DFT results

Crystal & Space group & Case & observed & Functional & Remark & Result \\
\hline
NiPtAl$_{3}$ & P3m1 & - & - & DFT (r2SCAN) & - & mass density 7.52 g/cm^3; decomposition energy ΔE$_{d}$ (compound minus competing phases) 13 meV atom⁻¹; atomization energy per atom 5.07 eV/atom; DOS(E$_{F}$) 0.19 per eV per atom \\
half-Heusler ZrPtSn & - & - & - & r2SCAN+rVV10 & - & calculated minimum direct energy gap 1.88 eV \\
ScInAl2N4 & P4mm & - & - & DFT-PBEsol & - & lowest ω$_{opt}$(Γ) (< 0 if imaginary) 92.73 1/cm \\
TaSnS$_{4}$ & P2/m & 2D form, number of layers: 2 & - & r2SCAN+D3(BJ)-ATM & - & cleavage energy E$_{cl}$ 0.3 J/m2 \\
cubic perovskite SrRuO$_{3}$ & - & - & SrRuO3 (Pnma): ordered moment = 1.4 μB (for Ru, neutron powder diffraction) & TPSS & - & density of states within about 0.2 eV of the Fermi energy 0.327 states/eV per atom; spin polarization near E$_{F}$ -31.65 %; maximum site-projected spin moment 1.380 μ_B \\
Ac$_{4}$As$_{3}$Br & Pm$\bar{3}$m & - & - & r2SCAN+rVV10 & - & ΔE$_{f}$ -1.7 eV/atom \\
Na$_{2}$CuO$_{2}$ & I4/mmm & - & - & DFT-PBE & doubtful: it includes the strain energy of another functional's geometry & ΔE$_{f}$ -1.1 eV/atom \\
K$_{2}$PdC$_{2}$ & P$\bar{3}$m1 & +0.5% [0001] uniaxial strain & unstrained K2PdC2 (P-3m1): smallest direct gap = 2.55 eV (powder, diffuse reflectance) & HSE06@PBE & - & calculated direct band gap 2.373 eV \\
BaAg$_{2}$SnS$_{4}$ (010) & I222 & film 10.7 angstroms in thickness & - & r2SCAN+rVV10 & - & conduction band minimum below the vacuum level 4.1 eV \\
CuMnO2 & C2/m & - & density = 5380 kg/m³ (crednerite) & r2SCAN+U & - & mass density 5.40 g/cm^3; decomposition energy ΔE$_{d}$ (compound minus competing phases) -20 meV atom⁻¹ \\
C15 ZrMo$_{2}$ & Fd$\bar{3}$m & biaxial ε$_{∥}$ = +1.2%, (001) plane & - & RPBE & - & density of states within about 0.2 eV of the Fermi energy 0.553 states/eV per atom \\
Na$_{3}$BN$_{2}$ & I4/mmm & - & - & DFT (r2SCAN) & - & total magnetic moment per atom 0.0 μ_B/atom \\
YNi$_{2}$B$_{2}$C & I4/mmm & - & plasma energy = 4.25 eV (reflectance and EELS), plasma energy = 4.25 eV (by reflectance and electron energy loss) & DFT-PBEsol & - & density of states within about 0.2 eV of the Fermi energy 0.476 states/eV per atom; direction-averaged ω$_{p}$ 4.578 eV; Drude plasma frequency for light polarized in the basal plane 4.768 eV; intraband plasma energy for polarisation parallel to the c axis 4.173 eV; directionally averaged resistivity–mean free path product 10.08 10⁻¹⁶ Ω m²; in-plane ρ$_{0}$ × λ (⊥ c) 9.265 10⁻¹⁶ Ω m² \\
LiLu$_{2}$CuTe$_{4}$ & P2$_{1}$/m & - & - & r2SCAN+rVV10 & - & conduction-band density of states effective mass 1.59 m_0; m*$_{e}$ along the lightest axis 0.34 m_0; heaviest principal electron mass 2.36 m_0; energy separation to the next conduction band at the CBM 0.14 eV; density of states effective mass of holes m$_{dh}$ 0.67 m_0; hole effective mass in the lightest direction 0.29 m_0 \\
UO2(SeO4) & P21/c & - & UO2(SeO4) (α): formation enthalpy = -1539.3 kJ/mol (single crystal, 298.15 K, solution calorimetry) & HSE06+D3 & - & ΔE$_{f}$ -1.9 eV/atom \\
YCd$_{2}$InS$_{4}$ & R$\bar{3}$m & - & - & hybrid DFT (HSE06) & - & average volume per atom 26 A^3/atom \\